First-principles data

We ran DFT (r2SCAN) on SrAlSi (P63/mmc) and found that its atomic volume is 25 Å³/atom.

We ran DFT (r2SCAN) on Cr$_4$MnNiSe$_8$ (F$\bar{4}$3m) (remark: doubtful) and found that its atomic volume is 21 Å³/atom.

When MgSe$_2$ (R$\bar{3}$m) is calculated with DFT (LDA), the atomic volume is 24 Å³/atom.

When Al$_{31}$Co (Pm$\bar{3}$m) is calculated with DFT (r2SCAN), the atomic volume is 16 Å³/atom.

We ran r2SCAN+rVV10 on C$_{28}$H$_{46}$Ni (P$\bar{1}$) and found that its atomic volume is 8 Å³/atom.

When Lu6Zr21C26 (I4mm) is calculated with DFT (r2SCAN), the atomic volume is 14 Å³/atom.

When Li4ScIn3Si8O24 (P2) is calculated with DFT (r2SCAN), the atomic volume is 11 Å³/atom.

We ran vdW-DF-cx on CaCd$_2$P$_2$ (P$\bar{3}$m1) and found that its atomic volume is 22 Å³/atom. As measured, it has a volume of 22.28 Å³/atom (diffraction).

When O$_4$Sn$_2$Ti (P4$_2$/mbc) is calculated with r2SCAN+U, the atomic volume is 15 Å³/atom.

We ran MACE-MPA-0 (machine-learned potential) on As$_2$Co$_3$FeLa$_2$N$_2$ (Cm) and found that its atomic volume is 14 Å³/atom.

When KPt$_2$Sb$_2$Th (P$\bar{3}$m1) is calculated with r2SCAN+rVV10, the atomic volume is 27 Å³/atom.

When Ca6Ga7O16 (I-43d) is calculated with DFT (r2SCAN), the atomic volume is 16 Å³/atom.

When GeLa$_2$Zn$_3$ (Pmm2) is calculated with SOGGA11, the atomic volume is 25 Å³/atom.

When ZrO2 (P42/nmc) (+1% uniaxial strain along [100]) is calculated with TM, the atomic volume is 11 Å³/atom. When unstrained ZrO2 (P42/nmc) is measured, the volume is 11.13 Å³/atom (diffraction).

We ran r2SCAN+rVV10 on Cs2LiCdSb2 (Ibam) and found that its atomic volume is 36 Å³/atom.

We ran DFT (PBEsol) on Al$_2$MgS$_2$Se$_2$ (P2) and found that its atomic volume is 23 Å³/atom.

When AcSeS (Pnma) is calculated with DFT (r2SCAN), the atomic volume is 27 Å³/atom.

We ran hybrid DFT (HSE06) on CLaN$_2$O$_2$Y (P3m1) (under 15 GPa pressure) and found that its atomic volume is 14 Å³/atom.

When C$_4$H$_8$N$_2$Te$_4$ (C2/m) is calculated with HSE06+D3(BJ), the atomic volume is 15 Å³/atom.

We ran DFT (r2SCAN) on In$_3$PdSr$_2$ (Cm) and found that its atomic volume is 28 Å³/atom.

We ran PET-OMat-S (machine-learned potential) on HfMn$_2$Zn$_3$ (P4/mmm) (remark: not the ground state) and found that its atomic volume is 15 Å³/atom.

We ran DFT (r2SCAN) on Mo$_3$N$_2$Ta$_2$W (P4mm) and found that its atomic volume is 13 Å³/atom.

We ran DFT (r2SCAN) on CuS$_4$TlU (P2$_1$/m) and found that its atomic volume is 22 Å³/atom.

We ran DFT (r2SCAN) on B$_2$Ir$_5$Mg$_2$P (P4/mbm) and found that its atomic volume is 13 Å³/atom.

When K2TeSe2 (Cmc21) is calculated with r2SCAN+rVV10, the atomic volume is 31 Å³/atom.

We ran HSE06+D3 on Br$_4$C (I$\bar{4}$2m) (under 2 GPa pressure) and found that its atomic volume is 27 Å³/atom. Experimentally, Br4C (C2/c) at ambient pressure has a volume of 31.88 Å³/atom (diffraction).

We ran PET-MAD-S 1.6 (machine-learned potential) on CdMg3S3Se (Amm2) and found that its atomic volume is 24 Å³/atom.

When BaLaPd$_2$ (P4/mmm) is calculated with DFT (r2SCAN), the atomic volume is 27 Å³/atom.

We ran DFT (r2SCAN) on LaMnO$_6$Sb (P312) and found that its atomic volume is 13 Å³/atom.

When MoNScSn (P6$_3$mc) is calculated with MACE-MPA-0 (machine-learned potential), the atomic volume is 16 Å³/atom.

When Cd$_2$Se$_4$SnZn (P1) is calculated with DFT (r2SCAN), the atomic volume is 27 Å³/atom.

We ran DFT (r2SCAN) on L10 PtZn (P4/mmm) and found that its atomic volume is 14 Å³/atom. When it is measured, the volume is 14.40 Å³/atom (diffraction).